Computed values

At the r2SCAN+U level, Ba3Ni6V2O8(AsO4)4 (space group P1) shows a hole effective mass along a of 3.4 m_0 and a m* of holes at 10° from the normal to (001) of 4.0 m_0.

At the r2SCAN+U level, Ba2Ti2O5 (space group Pmmm) shows a B of 134 GPa.

At the r2SCAN+U level, rhodonite (MnSiO3) (space group P-1) (at 300 K) shows a phonon frequency at which cumulative κ_lat reaches 50% of the total of 55 cm-1 and a phonon frequency at which cumulative κ_lat reaches 90% of the total of 230 cm-1.

At the r2SCAN+rVV10 level, Cu2MoSe4 (space group P-42m) (at 600 K) shows a κph of 2.3 W/m-K, an isotope-pure lattice thermal conductivity (LTC) of 2.3 W/m-K, a phonon thermal conductivity κph in grains of size 100 nm of 1.7 W/m-K, a lattice thermal diffusivity of 1.3 mm²/s, an isochoric heat capacity Cv of 1.72 MJ/(m³ K) and an anharmonic linewidth/frequency (heat-capacity-weighted, %) of 3.4.

According to r2SCAN with HSE06 band edges, Zr on Lu's site in LaLuO3 (space group Pnma) (remark: further charges may be stable) has a number of unpaired electrons per defect of charge +1 of 0.00, a number of unpaired electrons per defect of charge 0 of 1 and a number of unpaired electrons per defect of charge -2 of 1.

According to r2SCAN+rVV10, Rh2InGa (space group P4/mmm) has a volume of 15 A^3/atom.

According to optPBE-vdW, the (010) surface of BaSr2RhO5 (space group Immm) (5.9 Å film) has a magnetic moment of 0.1 μB/atom.

According to r²SCAN, the (001) surface of α-YSF (space group P4/nmm) has a surface energy of 0.5 J/m^2.

At the r2SCAN+rVV10 level, LaYAu2Bi4 (space group P4mm) shows an interband imaginary permittivity ε″ at 3 eV of 14 and an interband imaginary permittivity ε″ at 5 eV of 6.6.

According to r2SCAN+rVV10, Nb2RhTe6 (space group C2/m) has an interband imaginary permittivity ε″ at 3 eV of 12 and an interband imaginary permittivity ε″ at 5 eV of 8.7.

According to r²SCAN, PuS2O9 (space group P-1) has an energy separation to the next valence band of the same spin of 0.07 eV.

At the r2SCAN+U level, Na2CrF5 (space group C2/c) shows a calculated lowest direct bandgap of 3.18 eV.

According to r²SCAN, the (001) face of HgTl5Te2 (space group Pbam) (remark: perhaps lowered by a distortion) has a surface energy of 0.2 J/m^2.

According to r²SCAN, TiFeRuGe (space group F-43m) has a mean onsite force constant of the titanium atoms of 214 N/m, a mean onsite force constant of the iron atoms of 183 N/m, a mean onsite force constant of the ruthenium atoms of 271 N/m and a mean onsite force constant of the germanium atoms of 183 N/m.

At the r2SCAN+DMFT at 600 K with a fixed double counting level, CoNi7 (space group Im-3m) (double counting: fixed, bands: r2scan, kelvin: 600) shows a smaller of the magnetic-ion shares of the valence and conduction band edge states in DMFT, taken as 0 when no gap exists or a wide band sets it of 0.00 % and an average long-lived magnetic moment of the Co atoms from DMFT of 1.26 Bohr magnetons.

When Nb6C5 (C2/m) is measured, the volume is 12.00 Å³/atom (diffraction). According to HSE06, monoclinic Nb6C5 has a volume of 12 A^3/atom.

At the LDA level, PbMg3SSe3 (space group Pmm2) shows a volume of 27 A^3/atom.

At the r²SCAN level, LiIrSb (space group P4/nmm) shows a perceptual lightness L* of 73, an a* of -2, a b* of 6 and a C* of 6.

According to r²SCAN, gallium arsenate (GaAsO4) (space group C222_1) has an elastic stiffness C11 of 31.1 GPa, an elastic stiffness C12 of 13.7 GPa, an elastic stiffness C13 of 8.5 GPa, an elastic stiffness C22 of 33.3 GPa, an elastic stiffness C23 of 10.5 GPa and an elastic stiffness C33 of 38.1 GPa.

According to r2SCAN+U, CsMnGa2(PO4)3·2H2O (space group C2/c) has an elastic stiffness C11 of 126 GPa, an elastic stiffness C12 of 50.7 GPa, an elastic stiffness C13 of 50.0 GPa, an elastic stiffness C22 of 130 GPa, an elastic stiffness C23 of 64.2 GPa and an elastic stiffness C33 of 130 GPa.

According to r2SCAN+U+rVV10 shifted to the HSE06 gap, Tl2MnGeCl6 (space group R-3) has a long-wavelength refractive index of 2.11, an electronic dielectric constant of 4.44, a real part of the complex refractive index at 589 nm of 2.19, a Δn (long-wavelength limit) of 0.032, a refractive-index anisotropy at 589 nm of 0.035 and an Abbe's number of 18.

According to r²SCAN, SrPtN (space group P4/mmm) (remark: metallic, and in good metals electrons carry most of the heat) has a bulk-to-shear modulus ratio of 2.00, a speed of sound (longitudinal) of 4.40 km s⁻¹, a shear-wave speed cs of 2.41 km s⁻¹, a mean sound velocity vm of 2.69 km s⁻¹, a Debye temperature TD of 300 K and a lower limit of lattice thermal conductivity of 0.72 W/m-K.

According to r²SCAN, La2FeC2 (space group C2/m) has a Fermi-level DOS projected onto La 5d orbitals (per eV per La atom) of 0.38, a Fermi-level DOS projected onto La 4f orbitals (per eV per La atom) of 0.055, a Fermi-level DOS projected onto Fe 3d orbitals (per eV per Fe atom) of 0.43 and a Fermi-level DOS projected onto C 2p orbitals (per eV per C atom) of 0.17.

According to PBEsol, Ga5P4Sb (space group I-4) has a volume of 22 A^3/atom.